{"formula": "Sn2Sb2Se5", "sg": "P-3m1", "case": "temperature: 900, bands: hse06, carriers: holes, doping: 19", "xc": "strained cells' levels (r2SCAN, without spin-orbit coupling)", "deformation potential E_def of the valence band [eV]": 2.9}
{"formula": "Cs2K5O2Br3", "sg": "I4/mmm", "xc": "r2SCAN+SOC", "SOC-induced valence-band spin splitting [meV]": 0.00, "valence-band spin-splitting coefficient α [eV Å]": 0.00, "SOC-induced conduction-band spin splitting [meV]": 0.00, "conduction-band spin-splitting coefficient α [eV Å]": 0.00}
{"formula": "C4H12BrP", "sg": "P6_3mc", "xc": "HSE06 hybrid DFT", "theoretical smallest direct gap [eV]": 5.72, "bandgap calculated with spin–orbit coupling (SOC) [eV]": 5.56, "theoretical SOC-corrected minimum direct gap [eV]": 5.57}
{"formula": "half-Heusler LaPdBi", "xc": "HSE06 hybrid DFT", "net spin moment [μ_B/atom]": 0.0}
{"formula": "BaMo3Te3", "sg": "P6_3/m", "xc": "r2SCAN+rVV10, from the Fermi surface", "average Drude plasma frequency [eV]": 2.42}
{"formula": "NiAs-type PtBi", "xc": "r2SCAN+rVV10", "ρ_calc [g/cc]": 14.75, "decomposition energy (negative if stable) [meV/atom]": -56, "cohesive energy of the solid [eV/atom]": 4.56, "DOS at the Fermi level [per eV per atom]": 0.44}
{"formula": "K2AlGaSe4", "sg": "P1", "xc": "HSE12s", "remark": "doubtful: it includes the strain energy of another functional's geometry", "total energy with respect to the C2 configuration with 100% unlike-atom pairs [meV/atom]": -0.485}
{"formula": "ordered Mg0.25Cd0.75Te", "sg": "Amm2", "case": "Te-on-Cd antisite defect, site 2a at 0 0 0.5, in the growth that favours it most", "xc": "r2SCAN+rVV10 with HSE06 band edges", "defect formation energy with EF halfway between the VBM and CBM [eV]": 1.63}
{"formula": "Ta2Mn4FeIr", "sg": "Pm", "xc": "MACE-MPA-0 (machine-learned potential)", "remark": "not the ground state", "B0 [GPa]": 153}
{"formula": "RaSrS2", "sg": "R-3m", "xc": "r2SCAN+rVV10", "CBM effective mass [m₀]": 0.44}
{"formula": "VNi6Pt", "sg": "P-6m2", "xc": "r2SCAN meta-GGA", "Curie temperature TC [K]": 232, "magnetic transition temperature (MFA) [K]": 297, "paramagnetic Curie–Weiss temperature [K]": 297}
{"formula": "c-BN", "xc": "revPBE+D3", "rigidity modulus μ of the isotropic aggregate [GPa]": 395, "aggregate Young's modulus [GPa]": 882, "ν (polycrystalline)": 0.115, "elastic stiffness coefficient c11 [GPa]": 795, "elastic stiffness coefficient c12 [GPa]": 175, "elastic stiffness coefficient c13 [GPa]": 175, "expt.": "shear modulus = 410 GPa (zincblende, ceramic, resonance ultrasound spectroscopy with micromechanics correction), Young's modulus = 862 GPa (cubic, 298 K), Poisson's ratio = 0.12 (cubic), C11 = 820 GPa (cubic, 298 K), C12 = 190 GPa"}
{"formula": "NiIrCu6", "sg": "P4/mmm", "xc": "HSE06 hybrid DFT", "theoretical Eg [eV]": 0.0}
{"formula": "Ag4Zn5Sn", "sg": "Immm", "xc": "r2SCAN meta-GGA", "small-sphere absorption in water over the 400–700 nm range [μm²/μm³]": 17, "small-sphere absorption in water over the 700–1350 nm range [μm²/μm³]": 2.3}
{"formula": "NaAgSe", "sg": "Pnma", "xc": "r2SCAN meta-GGA", "energy spacing of the two uppermost valence bands [eV]": 0.06}
{"formula": "C8H5CuN2O2", "sg": "P2_1/c", "xc": "r2SCAN+rVV10", "exfoliation energy normalised by in-plane area [meV/Å^2]": 16.0, "per-atom exfoliation energy [meV/atom]": 22, "monolayer ionization energy [eV]": 3.54, "depth of the monolayer conduction band minimum below the vacuum level [eV]": 2.62, "layer thickness between outermost atomic planes [angstrom]": 6.80}